First-principles data

Formula  Space group  Case  Method  Remark  Result  experiment
rutile GeO2  P42/mnm  +1.5% biaxial strain in the (100) plane  PET-OMAD-S (machine-learned potential)  -  volume 9.5 Å³ per atom  unstrained GeO2 (P42/mnm): volume 9.21 Å³/atom (diffraction)
trigonal CaSiBH  P3m1  -  PBE  -  volume 13.0 Å³ per atom  -
cubic NaZn2  Fd-3m  -  PET-OMAD-S (machine-learned potential)  -  volume 17.8 Å³ per atom  -
rhombohedral CsPaF6  R-3  gap: G0W0  the Bethe-Salpeter equation (on r2SCAN's bands, from G0W0's gap)  -  calculated photon energy of the first bright exciton (counted from G0W0's gap) 7.44 eV  -
La2CrO2Br4  P21  -  r2SCAN+U  -  formation energy -2.52 eV per atom  -
KLaMn2Ge2  P4/nmm  -  r2SCAN  -  density 4.91 g/cm³; energy above competing phases 100 meV/atom; cohesive energy 3.61 eV/atom; states at Fermi level 0.33 per eV per atom  -
hexagonal HfAuAl  P63/mmc  -  r2SCAN+rVV10  -  field gradient Vzz at Al 3.80 10²¹ V/m²; asymmetry η of the gradient at Al 0.00; frequency of ²⁷Al's highest NQR line 4.05 MHz  -
rhombohedral TlAgO2  R-3m  -  r2SCAN+rVV10  -  bulk modulus 110 GPa  -
cubic ZnSe  -  -  mBJ  -  electron effective mass 0.19 electron masses  electron mass 0.17 m_e (zincblende, 300 K, density-of-states)
tetragonal HfTaNb2N4  P4mm  -  PBE  -  density of states within about 0.2 eV of the Fermi level 0.405 states/eV per atom  -
RbBF4  R3m  -  r2SCAN  -  magnetic moment 0.00 μB per atom  -
orthorhombic K2NiO2  Immm  -  PBE  -  formation energy -1.08 eV per atom  -
BaCu2S2  I4/mmm  +1% biaxial strain in the (001) plane  PET-OMat-S+D3(BJ) (machine-learned potential)  -  energy relative to the unstrained cell 1.623 meV/atom; mean in-plane stress, positive in tension 1.364 GPa  -
MnU2O2Se3  I4/mmm  -  r2SCAN  -  density 8.62 g/cm³; cohesive energy 5.65 eV/atom; states at Fermi level 0.43 per eV per atom  -
Cd–P complex in Ga34In2N36  -  -  VASP (PBE+U)  -  level above the valence edge 1.007 eV; DLTS peak temperature 576 K; luminescence energy 1.78 eV; radiative electron capture coefficient 0.400 10⁻¹³ cm³/s  -
tetragonal BaIn4Pb4  I4/mmm  -  r2SCAN  -  share of sunlight that a flat surface absorbs 25 %; plasmonic quality −ε1/ε2 at 633 nm 0.69; reflectance at 633 nm 73 %; transmittance of daylight through a film 10 nm thick 17 %; contrast of the reflectance between polarisations at 633 nm 3 points  -
Gd2OsO7  Cmcm  transition: Néel  r2SCAN fit to orders, Monte Carlo  -  Néel temperature by the fit to orders 4 K  -
B11 TiCu  -  -  PBEsol  -  lattice constant a 3.078 Å; lattice constant c 5.835 Å; density 6.693 g/cm³; mean distance to the nearest neighbour 2.565 Å; shortest distance from Ti to its first shell of neighbours 2.604 Å; longest distance from Ti to its first shell of neighbours 3.125 Å  a = 3.12, c = 5.92 Å (B11); TiCu (amorphous): density 6.25 g/cm³
CsCl-type RhIn  -  -  r2SCAN+rVV10  -  magnetic moment 0.00 μB per atom  -
tetragonal Sc2InH2  I4/mmm  -  phonons alone in r2SCAN, at 300 K  -  mean free path of electrons at 300 K in r2SCAN 9.7 nm  -
HgTiO3  R-3c  -  r2SCAN  -  shear modulus 87 GPa; Young's modulus 229 GPa  -
LiNi2CrO4  Cmmm  -  a learned potential, quasi-harmonic to first order, on a structure that the potential relaxed and DFT didn't  -  mean linear thermal expansion at 300 K by a learned potential 10.4 10⁻⁶/K; mean linear thermal expansion from 300 to 1000 K by a learned potential 12.3 10⁻⁶/K; mean Grüneisen parameter at 300 K by a learned potential 1.52; thermal pressure coefficient at 300 K by a learned potential 5.44 MPa/K; thermal expansion along a at 300 K by a learned potential 9.9 10⁻⁶/K; thermal expansion along b at 300 K by a learned potential 12.0 10⁻⁶/K  -
orthorhombic RbAu  Cmcm  -  PBE  -  density 6.19 g/cm³; energy above competing phases -39 meV/atom; cohesive energy 2.21 eV/atom  RbAu (CsCl type, Pm-3m): density 6.78 g/cm³
monoclinic In3Ga3Al4Sb10  Pm  -  r2SCAN+D3(BJ)  doubtful: it includes the strain energy of another functional's geometry  energy of mixing from Ga3Al2Sb5 and In3Al2Sb5 in the Cm structure 4.281 meV/atom  -
cubic BN  -  -4.5% biaxial strain parallel to (001)  PBE+D3(BJ)  without LO-TO splitting  highest zone-center phonon 1144 cm⁻¹  unstrained BN (zinc blende, F-43m): highest zone-centre phonon 1055 cm⁻¹ (UV Raman)
hexagonal TiB2  -  +1% biaxial strain parallel to (0001)  PBEsol  -  phonon-limited resistivity at 300 K 6.9 μΩ cm  unstrained TiB2 (P6/mmm): resistivity 9 μΩ cm (298 K, probably sintered sample)
trigonal HgSb2O6  P-31m  -  HSE06  -  calculated band gap 2.23 eV  -
Pd2Ga  Pnma  -  a learned potential, Reuss's bound at 300 K, on a structure that the potential relaxed and DFT didn't  -  Reuss bulk modulus at 300 K by a learned potential 165.9 GPa  -
zincblende BP  -  under an applied pressure of 20 GPa  r2SCAN  -  calculated band gap 1.29 eV  BP (F-43m) at ambient pressure: band gap 2.1 eV (indirect)
UB2O6  C2  -  HSE06  -  calculated least direct gap 4.77 eV  -
Tl3CdF5  C2/m  -  r2SCAN+rVV10  -  formation energy -2.05 eV per atom  -
hexagonal RbMo3S3  P63/m  -  r2SCAN+rVV10  -  magnetic moment 0.00 μB per atom  -